First-principles data

[DFT (r2SCAN)] TmWO₄Cl (P-1), T/K = 300: lattice thermal conductivity = 2.6 W/(m K), isotopically pure lattice thermal conductivity = 2.6 W/(m K), lattice thermal conductivity in 100 nm grains = 2.0 W/(m K), lattice thermal diffusivity = 1.3 mm²/s, isochoric heat capacity = 1.93 MJ/(m³ K), heat capacity weighted anharmonic linewidth percent of frequency = 2.7
[DFT (r2SCAN)] hexagonal La2O3 (P-3m1), at 300 K: lattice thermal conductivity (a) = 3.9 W/(m K), lattice thermal conductivity (b) = 3.9 W/(m K), lattice thermal conductivity (c) = 3.9 W/(m K)
[DFT (r2SCAN)] GdScO₃ (R-3), T/K = 300: lattice thermal conductivity = 6.8 W/(m K), isotopically pure lattice thermal conductivity = 6.9 W/(m K), lattice thermal conductivity in 100 nm grains = 3.8 W/(m K), lattice thermal diffusivity = 2.7 mm²/s, isochoric heat capacity = 2.50 MJ/(m³ K), heat capacity weighted anharmonic linewidth percent of frequency = 2.0 [experiment: GdScO3 (Pnma): thermal conductivity 3.5 W/(m K) (350 K, 3-omega)]
[DFT (r2SCAN)] Sr₂Pd₃O₈ (C2/m), T/K = 300: lattice thermal conductivity (a) = 9.3 W/(m K), lattice thermal conductivity (b) = 14 W/(m K), lattice thermal conductivity (c) = 14 W/(m K)
[r2SCAN+rVV10] Bi₆MnSe₁₀ (R-3m), T/K = 300: lattice thermal conductivity = 1.6 W/(m K), isotopically pure lattice thermal conductivity = 1.7 W/(m K), lattice thermal conductivity in 100 nm grains = 1.3 W/(m K), lattice thermal diffusivity = 1.1 mm²/s, isochoric heat capacity = 1.45 MJ/(m³ K), heat capacity weighted anharmonic linewidth percent of frequency = 3.6
[DFT (r2SCAN)] monoclinic LaTaO₄ (P2₁/c), T/K = 600: lattice thermal conductivity = 1.8 W/(m K), isotopically pure lattice thermal conductivity = 1.8 W/(m K), lattice thermal conductivity in 100 nm grains = 1.7 W/(m K), lattice thermal diffusivity = 0.64 mm²/s, isochoric heat capacity = 2.83 MJ/(m³ K), heat capacity weighted anharmonic linewidth percent of frequency = 6.1
[r2SCAN+rVV10] RbSnSe₂S (P-1), T/K = 300: lattice thermal conductivity = 0.69 W/(m K), isotopically pure lattice thermal conductivity = 0.69 W/(m K), lattice thermal conductivity in 100 nm grains = 0.58 W/(m K), lattice thermal diffusivity = 0.52 mm²/s, isochoric heat capacity = 1.31 MJ/(m³ K), heat capacity weighted anharmonic linewidth percent of frequency = 4.9
[DFT (r2SCAN)] Gd₆BiO₁₂ (R-3), T/K = 600 (remark: metallic, and in good metals electrons carry most of the heat; the lattice part leaves out scattering by electrons, so may be too high): lattice thermal conductivity (a) = 2.8 W/(m K), lattice thermal conductivity (b) = 2.8 W/(m K), lattice thermal conductivity (c) = 3.1 W/(m K)
[DFT (r2SCAN)] benitoite-type BaSi₄O₉, T/K = 600: lattice thermal conductivity (a) = 2.2 W/(m K), lattice thermal conductivity (b) = 2.2 W/(m K), lattice thermal conductivity (c) = 5.2 W/(m K)
[DFT (r2SCAN)] La₂HfO₅ (C2/c), T/K = 300: lattice thermal conductivity (a) = 2.6 W/(m K), lattice thermal conductivity (b) = 2.9 W/(m K), lattice thermal conductivity (c) = 2.9 W/(m K)
[DFT (r2SCAN)] Y₆SeO₁₂ (R-3), T/K = 300: lattice thermal conductivity = 5.8 W/(m K), isotopically pure lattice thermal conductivity = 5.8 W/(m K), lattice thermal conductivity in 100 nm grains = 3.8 W/(m K), lattice thermal diffusivity = 2.4 mm²/s, isochoric heat capacity = 2.45 MJ/(m³ K), heat capacity weighted anharmonic linewidth percent of frequency = 1.7
[DFT (r2SCAN)] Sr₅NbN₅ (Pbcm), T/K = 600: lattice thermal conductivity (a) = 1.4 W/(m K), lattice thermal conductivity (b) = 1.5 W/(m K), lattice thermal conductivity (c) = 1.7 W/(m K)
[r2SCAN+rVV10] GaSe₂ (P1), T/K = 600: lattice thermal conductivity (a) = 2.9 W/(m K), lattice thermal conductivity (b) = 1.2 W/(m K), lattice thermal conductivity (c) = 1.5 W/(m K)
[DFT (r2SCAN)] Dy₂O₂(SO₄) (C2/c), T/K = 300: lattice thermal conductivity (a) = 2.6 W/(m K), lattice thermal conductivity (b) = 5.3 W/(m K), lattice thermal conductivity (c) = 4.7 W/(m K)
[DFT (r2SCAN)] LiHoP4O12 (C2/c), at 600 K: lattice thermal conductivity = 1.7 W/(m K), isotopically pure lattice thermal conductivity = 1.7 W/(m K), lattice thermal conductivity in 100 nm grains = 1.5 W/(m K), lattice thermal diffusivity = 0.60 mm²/s, isochoric heat capacity = 2.88 MJ/(m³ K), heat capacity weighted anharmonic linewidth percent of frequency = 3.9
[r2SCAN+U] FeSc₂SnO₆ (P1), T/K = 300: lattice thermal conductivity = 8.6 W/(m K), isotopically pure lattice thermal conductivity = 8.7 W/(m K), lattice thermal conductivity in 100 nm grains = 5.2 W/(m K), lattice thermal diffusivity = 3.1 mm²/s, isochoric heat capacity = 2.75 MJ/(m³ K), heat capacity weighted anharmonic linewidth percent of frequency = 1.7
[DFT (r2SCAN)] CaMg₂AsP (P3m1), T/K = 300: lattice thermal conductivity (a) = 6.5 W/(m K), lattice thermal conductivity (b) = 6.5 W/(m K), lattice thermal conductivity (c) = 4.7 W/(m K)
[DFT (r2SCAN)] Cu2HgSiTe2S2 (C2), at 300 K: lattice thermal conductivity (a) = 1.1 W/(m K), lattice thermal conductivity (b) = 1.4 W/(m K), lattice thermal conductivity (c) = 1.4 W/(m K)
[DFT (r2SCAN)] Ga(SO4)F (C2/c), at 300 K: lattice thermal conductivity = 5.0 W/(m K), isotopically pure lattice thermal conductivity = 5.0 W/(m K), lattice thermal conductivity in 100 nm grains = 3.6 W/(m K), lattice thermal diffusivity = 2.0 mm²/s, isochoric heat capacity = 2.45 MJ/(m³ K), heat capacity weighted anharmonic linewidth percent of frequency = 2.4
[DFT (r2SCAN)] Li2BaSiS4 (I-42m), at 600 K: lattice thermal conductivity = 1.6 W/(m K), isotopically pure lattice thermal conductivity = 1.6 W/(m K), lattice thermal conductivity in 100 nm grains = 1.3 W/(m K), lattice thermal diffusivity = 0.88 mm²/s, isochoric heat capacity = 1.81 MJ/(m³ K), heat capacity weighted anharmonic linewidth percent of frequency = 6.7
[DFT (r2SCAN)] stillwellite-type PrGeBO₅ (P3₁), T/K = 600: lattice thermal conductivity = 2.3 W/(m K), isotopically pure lattice thermal conductivity = 2.3 W/(m K), lattice thermal conductivity in 100 nm grains = 2.0 W/(m K), lattice thermal diffusivity = 0.75 mm²/s, isochoric heat capacity = 3.02 MJ/(m³ K), heat capacity weighted anharmonic linewidth percent of frequency = 4.2
[DFT (r2SCAN)] TiSnGeO₆ (P-31c), T/K = 600: lattice thermal conductivity = 7.1 W/(m K), isotopically pure lattice thermal conductivity = 7.1 W/(m K), lattice thermal conductivity in 100 nm grains = 5.0 W/(m K), lattice thermal diffusivity = 2.0 mm²/s, isochoric heat capacity = 3.61 MJ/(m³ K), heat capacity weighted anharmonic linewidth percent of frequency = 3.5
[DFT (r2SCAN)] V₅Si₃ (I4/mcm), T/K = 600 (remark: metallic, and in good metals electrons carry most of the heat; the lattice part leaves out scattering by electrons, so may be too high): lattice thermal conductivity (a) = 7.8 W/(m K), lattice thermal conductivity (b) = 7.8 W/(m K), lattice thermal conductivity (c) = 8.2 W/(m K)
[DFT (r2SCAN)] MgVO(AsO₄) (P2₁2₁2₁), T/K = 300: lattice thermal conductivity (a) = 1.4 W/(m K), lattice thermal conductivity (b) = 1.5 W/(m K), lattice thermal conductivity (c) = 1.9 W/(m K)